First-principles data

r²SCAN predicts that B7Mg in Imma has a one-dimensional rms displacement of Mg atoms at 0 K of 0.061 Å and a one-dimensional rms displacement of B atoms at 0 K of 0.050 Å.

GGA-PBEsol predicts that Au2Ga2Pb in P6_3/mmc has an average volume per atom of 21.2 A^3/atom.

r²SCAN gives CsH2O3P in P2_1/c a dNN(H–O) of 1.00 Å, a dNN(H–P) of 1.41 Å, a dNN(P–O) of 1.50 Å and a dNN(Cs–O) of 3.04 Å.

HSE predicts that the N_{O} defect in IrO2 in Pa-3 (1-in-16 replacement) has an average DOS within approximately ±0.4 eV of the Fermi level of 0.465 states/eV per atom.

r²SCAN predicts that Au4RuY5 in P4/mmm has a K0 of 99 GPa.

r2SCAN with spin–orbit coupling gives n-type carriers in I4Rb2Zn in P2_1/m a Seebeck coefficient α for a doping density of 1e+18/cm³ at 300 K of -413 μV/K, a Seebeck coefficient α for a doping density of 1e+19/cm³ at 300 K of -227 μV/K, a Seebeck coefficient α for a doping density of 1e+20/cm³ at 300 K of -106 μV/K and a Seebeck coefficient α for a doping density of 1e+21/cm³ at 300 K of -16 μV/K.

r²SCAN gives AuMg2Pd in P4/mmm a C11 of 119 GPa, a C12 of 87.5 GPa, a C13 of 88.9 GPa, a C33 of 116 GPa, a C44 of 59.9 GPa and a C66 of 59.9 GPa.

r²SCAN gives Ba2BiPuO6 in C2/m an energy separation to the next valence band of the same spin of 0.00 eV.

As measured, AlCuS2 (chalcopyrite, I-42d) at ambient pressure has a band gap of 3.49 eV. HSE gives CuAu-ordered AlCuS2 (3 GPa) a computed lowest direct bandgap of 2.962 eV.

r2SCAN+rVV10 predicts that Fm-3m LiBr(100) on Fd-3m C(100) has a minimum distance across the interface d_min of 2.16 Å.

GGA-PBEsol gives AlN2Sc in P4/mmm (+1.6% isotropic strain within the (001) plane) an energy relative to the unstrained structure of 6.692 meV/atom and a direction-averaged in-plane stress σip (positive for tension) of 6.694 GPa.

r²SCAN gives a (001)-oriented Cr2S4Zr surface in C2/m (t_film = 16.2 Å) a computed band gap Eg of 0.00 eV.

r2SCAN+rVV10 predicts that Fe2InY6 in Immm (remark: the magnetic order is undecided) has a maximum local magnetic moment of 2.45 Bohr magnetons, a saturation magnetisation μ_0M_s of 0.10 T, an absolute DOS spin polarization at EF of 21 % and a FM stabilisation energy against the most favourable competing order of 3 meV per magnetic atom.

HSE gives N3ScW in P2_1/m an optical dielectric constant of 7.01, a n of 2.65, a refractive index anisotropy (Δn) of 0.375, a reflectance R (hν < Eg) of 0.204 and an electronic part of the polarisability (αel) of 10.8 Å³ per formula unit.

LDA gives CoGePtU2 in Pmc2_1 a computed band gap Eg of 0.00 eV.

r²SCAN predicts that F12K2OZr3 in R-3m has an electron DOS effective mass of 29 m₀, a Nc at 300 K of 3.8e+21 per cm³, an energy difference between the first and second conduction bands of 0.00 eV, a hole effective mass mh* of 45 m₀, a valence-band density-of-states effective mass of 22 m₀ and an effective density of states at the valence band edge at 300 K of 2.6e+21 per cm³.

r2SCAN+U+rVV10 predicts that Cl6Cu2Fe in P-1 has a formation enthalpy of -0.81 eV per atom.

r²SCAN predicts that the V_{C}^{0} defect in C4Nb3Ta5 in P3m1 (C-rich growth conditions) has an E_form of 3.42 eV.

r²SCAN gives HfRhScZn in P4mm a (ρλ)_max (worst transport axis) of 15.7 ×10⁻¹⁶ Ω m².

r2SCAN+rVV10 gives C18H16S2 in P-1 an energy above the ground-state hull of 124 meV/atom, a cohesive energy (E_coh) of 5.08 eV per atom and a ρ of 1.48 g/cm^3.

r²SCAN predicts that Pt7Sb in Fm-3m has a σ_abs/V for a small spherical nanoparticle in water at λ = 400–700 nm of 14 μm²/μm³ and a σ_abs/V for a small spherical nanoparticle in water at λ = 700–1350 nm of 3.5 μm²/μm³.

In the lab, GeIn2Li2Se6 (Cc) shows a band gap of 2.3 eV (powder). HSE06 with spin-orbit coupling predicts that GeIn2Li2Se6 in Cc (geometry optimized at the r²SCAN+rVV10 level) has a computed band gap Eg of 2.08 eV.

r²SCAN predicts that Nb4O15Sr5 in P-3c1 has a mean Bader atomic volume of strontium of 16.1 Å³, a mean Bader atomic volume of niobium of 9.1 Å³ and a mean Bader atomic volume of oxygen of 13.5 Å³.

r2SCAN+rVV10 with HSE06 band edges predicts that a film of PrHg (100) (Pm-3m) on InGaAs2 (001) (P-4m2) [zincblende (100)] (remark: this method failed a lab check: a barrier's change between two metals on one substrate; 4f levels left out) has an electron barrier height of -0.273 eV and a hole barrier height of 0.832 eV.